DFT results

## breathing pyrochlore CuGaCr₄S₈
r²SCAN and HSE06 results
largest shear thickness coupling k2: 0.0 %
largest clamped film e31f: 0.04 C/m²
largest harvesting figure: 0.02 GPa

## α-strontium monoaluminate, (011) face
r²SCAN+rVV10 results
surface energy: 1.59 J/m²

## Y₂CF₂ (P3̄m1), positive charge carriers (holes)
HSE06+SOC results
Seebeck coefficient at 900 K (doping 1e+18 per cm³): 858 μV/K
Seebeck coefficient at 900 K (doping 1e+19 per cm³): 659 μV/K
Seebeck coefficient at 900 K (doping 1e+20 per cm³): 461 μV/K
Seebeck coefficient at 900 K (doping 1e+21 per cm³): 266 μV/K

## LaYBi2 (R-3m), Si substituting for Bi, 1 in 14
LDA results
density of states within about 0.4 eV of the Fermi level: 0.282 states/eV per atom

## MgNiFe2Mo2O8 (C2/m)
r²SCAN+U, by a search for non-collinear orders results
net moment with spins free to turn: 4.32 μB per formula unit

## C₉H₉NO₂ (P1̄)
r²SCAN+rVV10 results
electron mass (at 15° from [011]): 1.4 m_e
electron mass (at 26° from [101]): 3.4 m_e
electron mass (at 9° from [11−1]): 5.8 m_e

## TaW₂Si₆ (C222)
r2SCAN results
shear modulus: 169 GPa
Young's modulus: 404 GPa
Poisson ratio: 0.20
density: 9.68 g/cm³
hydrostatic bulk modulus: 221 GPa
universal anisotropy index: 0.03

## Cu₂InAlSe₄ (I4̄2m), Si_Al center, at the chemical potential limit most favorable to the defect
r²SCAN with HSE06 band edges results
formation energy with Fermi level in mid gap: 0.37 eV

## La3InTe6 (Cmc21)
r²SCAN+rVV10 results
computed band gap: 1.20 eV

## KNaAl₂O(AsO₄)₂ (Pnma)
r2SCAN results
electrons per atom (filled shells, As 4p): 1.2
band centre from the valence band top (filled shells, As 4p): -4.65 eV
electrons per atom (filled shells, O 2p): 5.1
band centre from the valence band top (filled shells, O 2p): -2.30 eV

## Ru₃Rh (Pmmn)
r2SCAN results
interband ε2 (3 eV): 35
interband ε2 (5 eV): 7.8

## Mn2ZnAl (P4/mmm)
r2SCAN results
elastic constant (C11): 165 GPa
elastic constant (C12): 28.7 GPa
elastic constant (C13): 69.4 GPa
elastic constant (C33): 106 GPa
elastic constant (C44): 101 GPa
elastic constant (C66): 72.1 GPa

## ordered Cd₀.₇₅Hg₀.₂₅Te (R3m), at 0.5 gigapascals
Stillinger-Weber (force field) results
volume: 33.5 Å³ per atom

## YCo₂Si₂ (I4/mmm)
a learned potential, quasi-harmonic to first order, on a structure that the potential relaxed and DFT didn't results
thermal expansion along c at 300 K by a learned potential: 7.1 10⁻⁶/K

## SrCo₂Ga (R3̄m)
r2SCAN results
states at the Fermi level per eV per atom of its element (Sr 4d): 0.13
states at the Fermi level per eV per atom of its element (Co 3d): 0.40
states at the Fermi level per eV per atom of its element (Ga 4s): 0.023
states at the Fermi level per eV per atom of its element (Ga 4p): 0.37

## Sr₄Zn₃F₁₄ (P6̄2m)
r2SCAN results
volume: 13.4 Å³ per atom
expt.: Sr4Zn3F14 (Cm): volume = 13.49 Å³/atom (294 K, diffraction)